Simulation summary

Compound & Symmetry & System & Method & Volume per atom [A^3/atom] & measured \\
\hline
BaCrF$_{7}$Ti & Cc, monoclinic & - & r²SCAN & 14 & - \\
CdSn5O6 & Cm & +1.5% uniaxial strain along [100] & r2SCAN+rVV10 & 17 & - \\
B2 AuLu & Pm-3m & - & PET-OMAD-S (machine-learned potential) & 21 & volume = 21.35 Å³/atom (diffraction) \\
AlScY & Pnma, orthorhombic & - & r²SCAN & 24 & - \\
Be$_{2}$BrF$_{3}$ & Ima2, orthorhombic & - & r²SCAN & 17 & - \\
fluorite-type Cl$_{2}$Sr & Fm-3m, cubic & - & GGA-PBEsol & 28 & volume = 28.30 Å³/atom (diffraction) \\
CaCuSb & P6$_{3}$/mmc, hexagonal & - & HSE & 24 & volume = 23.29 Å³/atom (diffraction) \\
BRhSc & P-62m, hexagonal & - & r²SCAN & 13 & - \\
AuIn2 & Fm-3m & at 4 GPa & r²SCAN & 22 & AuIn2 (Fm-3m) at ambient pressure: volume = 22.91 Å³/atom (diffraction) \\
zinc-blende HgSe & F-43m, cubic & - & LDA & 28 & volume = 27.98 Å³/atom (diffraction) \\
Rb2Pb2Se3 & R3 & - & r2SCAN+rVV10 & 34 & - \\
HO$_{4}$Tb$_{3}$ & P-6m2, hexagonal & - & GGA-PBEsol & 13 & - \\
Cu$_{2}$O & Pn-3m, cubic & - & optB86b-vdW & 13 & volume = 12.97 Å³/atom (diffraction) \\
O$_{2}$U & Cmce, orthorhombic & - & r²SCAN & 14 & O2U (Fm-3m): volume = 13.63 Å³/atom (diffraction) \\
BaSrTe2 & P4/mmm & - & LDA & 38 & - \\
C$_{2}$CaN$_{2}$Ni & R-3m, rhombohedral & - & r2SCAN+rVV10 & 16 & - \\
F$_{5}$NaTi & Immm, orthorhombic & - & GGA-PBEsol & 15 & - \\
ClHTi & R-3m, rhombohedral & - & r2SCAN+rVV10 & 13 & - \\
Ge$_{2}$La & I4/mmm, tetragonal & - & PET-OMat-S (machine-learned potential) & 27 & - \\
AlNbRhRu & P4mm, tetragonal & - & r²SCAN & 15 & - \\
Na3H2(OH) & Cm & - & r²SCAN & 12 & - \\
CrB-type BTa & - & - & r²SCAN & 11 & volume = 11.21 Å³/atom (diffraction) \\
hcp Mg & P6$_{3}$/mmc, hexagonal & - & MEAM (force field) & 23 & volume = 23.24 Å³/atom (diffraction) \\
Al$_{2}$GaN$_{4}$Sc & R3m, rhombohedral & - & GGA-PBEsol & 9 & - \\
BaGaIn & C2/m, monoclinic & - & r²SCAN & 29 & - \\
PtSiZr & F-43m, cubic & - & PET-OMAD-S (machine-learned potential) & 19 & PtSiZr (Pnma): volume = 16.17 Å³/atom (295 K, diffraction) \\
TiO & P-6m2 & - & r2SCAN+rVV10 & 10 & TiO (Fm-3m): volume = 9.11 Å³/atom (diffraction) \\
MgO$_{3}$Sn & Pna2$_{1}$, orthorhombic & - & r²SCAN & 11 & - \\
As$_{4}$Na$_{7}$Ta & Pmn2$_{1}$, orthorhombic & - & r2SCAN+rVV10 & 23 & - \\
Sr2FeReO6 & Fm-3m & - & r2SCAN+U & 12 & - \\
Ag$_{4}$Cd$_{3}$Mg & Im-3m, cubic & - & PET-OMAD-S (machine-learned potential) & 18 & - \\
DyRhP & P-6m2 & - & r²SCAN & 18 & - \\